First-principles data

Within DFT (r2SCAN), Re5RuAlSi3 (space group P4mm) is found to have a V/N of 13.3 Å^3/atom.

Within DFT (PBE), Cu5FeS12 (space group P2/m) (no spin) is found to have a V/N of 16.2 Å^3/atom.

ThS2 (space group P-62m) was studied in DFT (r2SCAN), where its V/N equals 22.4 Å^3/atom. In experiments on ThS2 (Pnma), the volume is 22.29 Å³/atom (diffraction).

YNi2Si2 (space group I4/mmm) was studied in r2SCAN+rVV10, where its V/N equals 14.7 Å^3/atom. In the lab, it shows a volume of 14.97 Å³/atom (diffraction).